DFT results

We ran DFT-r2SCAN on YbAg (space group Pnma, #62) and found that its electronic DOS at the Fermi energy is 0.79 per eV per atom.
We ran DFT-r2SCAN on CoAg (space group P21/m, #11) and found that its cell volume per atom is 14.4 Å^3/atom.
We ran DFT-HSE06 on Ag2GaAlSe4 (101) (space group I-4, #82) (top layer Ag, then Se, Ag, Se and Al, from the bulk band edges) and found that its surface EA is 4.11 eV.
When NaBaP3O9 (space group P212121, #19) is calculated with B3LYP, the formation energy is -2.59 eV per atom.
We ran r²SCANh on hexagonal cupric sulfide (remark: without LO-TO splitting) and found that its maximum zone-center phonon frequency (no LO-TO splitting) is 485 cm-1. Measurements on CuS (hexagonal, P63/mmc) find a highest zone-centre phonon of 474 cm⁻¹ (film, Raman spectroscopy).
We ran r²SCAN with HSE06 band edges on Zn-site Al (Al_Zn) in HgZnS2 (space group Pmn21, #31) (optimal growth conditions for forming the defect) and found that its midgap formation energy is -0.13 eV.
When Hf2Rh3IrZn2 (space group Pn-3m, #224) is calculated with DFT-r2SCAN, the mass density is 13.55 g/cm³, the E_compound − E_competing phases is -2 meV atom⁻¹, the E_coh is 5.78 eV per atom and the total density of states (TDOS) at EF is 0.12 per eV per atom.
When mobile electrons in CsAuS (space group Cmcm, #63) is calculated with r²SCAN+SOC, the Seebeck coefficient at 900 K and a carrier concentration of 1e+18 cm⁻³ is -597 μV/K, the Seebeck coefficient at 900 K and a carrier concentration of 1e+19 cm⁻³ is -400 μV/K, the Seebeck coefficient at 900 K and a carrier concentration of 1e+20 cm⁻³ is -213 μV/K and the Seebeck coefficient at 900 K and a carrier concentration of 1e+21 cm⁻³ is -102 μV/K.
When MnRhGa2 (space group P4/mmm, #123) is calculated with DFT-r2SCAN, the formation energy is -0.42 eV per atom.
When CaAlF6 (space group Fm-3m) is calculated with WC, the electronic DOS in a window of about ±0.2 eV centered on the Fermi energy is 1.392 states/eV per atom.
We ran r²SCAN+SOC on YInS2 (space group R3m, #160) and found that its intrinsic Seebeck coefficient along the a axis at 900 K is 18 μV/K, its Sc (undoped, 600 K) is 704 μV/K and its Sc (undoped, 900 K) is 544 μV/K.
When Sr2AgSi (space group R3m, #160) is calculated with r²SCAN+rVV10, the magnetic moment on the silicon atom is 0.06 μB.
When Zr2FePd (space group P4/mmm) is calculated with DFT-PBEsol, the cell volume per atom is 16.8 Å^3/atom.
We ran r²SCAN+SOC on holes in CuGaGeS4 (space group I-4, #82) and found that its Seebeck coefficient at 600 K and a carrier concentration of 1e+18 cm⁻³ is 798 μV/K, its Seebeck coefficient at 600 K and a carrier concentration of 1e+19 cm⁻³ is 599 μV/K, its Seebeck coefficient at 600 K and a carrier concentration of 1e+20 cm⁻³ is 402 μV/K and its Seebeck coefficient at 600 K and a carrier concentration of 1e+21 cm⁻³ is 209 μV/K.
When Hg3MoTe2F6 (space group C2/m, #12) is calculated with r²SCAN+U+rVV10, the Curie temperature (Tc) is 0.66 K, the magnetic transition temperature from mean-field theory (MFT) is 0.97 K, the asymptotic Curie temperature is 0.97 K and the magnon energy bandwidth is 0.56 meV.
When the AlSb0.625As0.375/In0.125Al0.875As0.9375Sb0.0625 interface (substrate: InP(001)) is calculated with HSE06+SOC, the conduction band step from the first layer to the second layer is -0.211 eV, the valence band step from the second layer to the first layer is 0.425 eV, the calculated bandgap of the first layer is 1.414 eV and the calculated bandgap of the second layer is 1.627 eV.
When Fe5Co4Al (space group Amm2, #38) is calculated with DFT-r2SCAN, the cell volume per atom is 11.4 Å^3/atom.
We ran DFT-r2SCAN on Sc4PdPt2Ag (space group R-3m, #166) and found that its elastic constant C11 is 187 GPa, its elastic constant C12 is 101 GPa, its elastic constant C13 is 95.4 GPa, its elastic constant C33 is 191 GPa, its elastic constant C44 is 35.4 GPa and its elastic constant C14 is -7.2 GPa.
We ran DFT-r2SCAN on MnSe (space group P63mc) (at 300 K) and found that its frequency at 50% cumulative lattice thermal conductivity is 38 cm-1 and its frequency at 90% cumulative lattice thermal conductivity is 79 cm-1.
When Ge3SiTe6 (space group R3, #146) is calculated with r²SCAN+rVV10, the magnetic moment is 0.00 μ_B/atom.
We ran DFT-r2SCAN on Co2Pt2Ni3 (space group R-3m, #166) (uniaxial strain ε = -3.6% along [1-100]) and found that its calculated electronic band gap is 0.00 eV.
We ran DFT-r2SCAN on HfFeIrAl (space group F-43m, #216) and found that its modulus of rigidity (G) is 128 GPa, its Young's modulus E is 321 GPa, its Poisson ratio is 0.25, its mass density is 13 g/cm³, its incompressibility K is 216 GPa and its A^U is 0.01.
We ran DFT-r2SCAN on Y3ScPt12 (space group P4/mmm) and found that its mean net atomic charge of Y from Bader analysis is 1.80 e, its mean net atomic charge of Sc from Bader analysis is 1.73 e and its mean net atomic charge of Pt from Bader analysis is -0.59 e.
When La4Pd5Pt2 (space group P2/m, #10) is calculated with DFT-r2SCAN, the ρλ along the worst axis is 28.3 ×10⁻¹⁶ Ω m².
We ran r²SCAN with HSE06 band edges on O-site S (S_O) in tetragonal yttrium(III) phosphate (optimal growth conditions for forming the defect) (remark: further charges may be stable) and found that its charge-state +4 formation energy (EF at the VB maximum) is -1.14 eV, its charge-state +3 formation energy (EF at the VB maximum) is -0.89 eV, its charge-state +2 formation energy (EF at the VB maximum) is -1.16 eV, its charge-state +1 formation energy (EF at the VB maximum) is 0.38 eV, its charge-state 0 formation energy (EF at the VB maximum) is 1.91 eV and its charge-state -1 formation energy (EF at the VB maximum) is 9.00 eV.
We ran DFT-HSE06 on Ca-site Li (Li_Ca) in beta-Ca3Al2N4 (4e Wyckoff site, (x, y, z) = (0, 0.1, 0.25)) and found that its acceptor ionization energy (0/−1) is 0.33 eV and its (0/−1) thermodynamic transition level below the conduction band edge is 3.42 eV.
When a-Si29Te39S32 is calculated with DFT-r2SCAN (remark: a learned potential made the glass), the static k value is 7.699.
When CaRh2Zn3 (space group P6/mmm, #191) is calculated with DFT-PBEsol, the modulus of rigidity (G) is 47 GPa and the Young's modulus E is 124 GPa.
We ran DFT-r2SCAN on LaAg3Zn2 (space group Cmcm, #63) and found that its Re εr at 633 nm wavelength is -9.0 and its ε2 at 633 nm is 18.
When Sc6Sn2P (space group P-62m, #189) is calculated with DFT-r2SCAN, the Curie temperature (Tc) is 283 K, the magnetic transition temperature from mean-field theory (MFT) is 429 K, the asymptotic Curie temperature is 423 K and the magnon energy bandwidth is 547 meV.
When DyNi4As2 (space group P42/mnm, #136) is calculated with DFT-r2SCAN, the mean Bader basin volume V_Bader of Dy is 15.0 Å³, the mean Bader basin volume V_Bader of Ni is 11.8 Å³ and the mean Bader basin volume V_Bader of As is 17.1 Å³.
We ran DFT-PBEsol on Nb3MnO6 (space group P6322, #182) and found that its electronic DOS in a window of about ±0.4 eV centered on the Fermi energy is 0.301 states/eV per atom, its electron spin polarization in an energy window around EF is 65.87 % and its maximum local spin moment is 4.065 μB.